Calculated properties

HSE gives Rb₂PdBr₃Cl (space group Amm2, No. 38) a calculated least direct gap of 2.70 eV and a calculated band gap with spin-orbit coupling of 2.62 eV.
HSE gives TiSnS4 (space group P2/m) a calculated least direct gap of 1.27 eV, a calculated band gap with spin-orbit coupling of 0.43 eV and a calculated least direct gap with spin-orbit coupling of 1.26 eV.
HSE predicts that K₂PbCl₄F₂ (space group C2/m, No. 12) has a calculated least direct gap of 3.00 eV, a calculated band gap with spin-orbit coupling of 3.02 eV and a calculated least direct gap with spin-orbit coupling of 3.02 eV.
HSE gives In₃SCl₇ (space group P3m1, No. 156) a calculated least direct gap of 4.03 eV and a calculated band gap with spin-orbit coupling of 3.96 eV.
r²SCAN predicts that Rb₃Ca₂PaO₆ (space group C2/m, No. 12) has a calculated least direct gap of 3.90 eV and a calculated band gap with spin-orbit coupling of 3.55 eV.
HSE predicts that C₁₂H₄O₂S₅ (space group P-1, No. 2) has a calculated least direct gap of 1.93 eV and a calculated band gap with spin-orbit coupling of 1.93 eV.
HSE predicts that TlBeAlO4 (space group Pnma) has a calculated least direct gap of 2.84 eV and a calculated band gap with spin-orbit coupling of 2.84 eV.
HSE predicts that Mg₄TeSe₃ (space group P-43m, No. 215) has a calculated least direct gap of 3.02 eV and a calculated band gap with spin-orbit coupling of 2.81 eV.
HSE predicts that Cs2Rb2V2O7 (space group C2/m) has a calculated least direct gap of 5.24 eV and a calculated band gap with spin-orbit coupling of 5.13 eV.
HSE gives Cs₃HoSc₂Te₆ (space group C2/m, No. 12) (remark: 4f levels left out) a calculated least direct gap of 2.29 eV, a calculated band gap with spin-orbit coupling of 1.36 eV and a calculated least direct gap with spin-orbit coupling of 2.00 eV.
HSE predicts that TiSe2 (space group P-3c1) has a calculated least direct gap of 0.24 eV, a calculated band gap with spin-orbit coupling of 0.13 eV and a calculated least direct gap with spin-orbit coupling of 0.14 eV. When TiSe2 (P-3c1) is measured, the band gap is 0.15 eV (film, 1 layer, 10 K, ARPES).
HSE06+D3 gives PoSe₂ (space group P-3m1, No. 164) a calculated least direct gap of 0.60 eV, a calculated band gap with spin-orbit coupling of 0.15 eV, a density of 7.47 g/cm³ and an energy above competing phases of -64 meV/atom.
r²SCAN predicts that Y₂HfO₅ (space group Pnma, No. 62) has a calculated least direct gap of 4.61 eV and a calculated band gap with spin-orbit coupling of 4.58 eV.
HSE predicts that NaLiInF₅ (space group C2/c, No. 15) has a calculated least direct gap of 7.36 eV and a calculated band gap with spin-orbit coupling of 7.27 eV.
HSE predicts that CsPaPo₃ (space group Pm-3m, No. 221) has a calculated least direct gap of 0.67 eV and a calculated band gap with spin-orbit coupling of 0.00 eV.
GW (G₀W₀@r2SCAN) predicts that tetragonal double perovskite barium holmium tantalate (remark: 4f levels left out) has a calculated least direct gap of 5.65 eV, a quasiparticle weight at valence top of 0.76, a quasiparticle weight at conduction bottom of 0.83, a calculated band gap with spin-orbit coupling of 5.50 eV and a calculated least direct gap with spin-orbit coupling of 5.54 eV.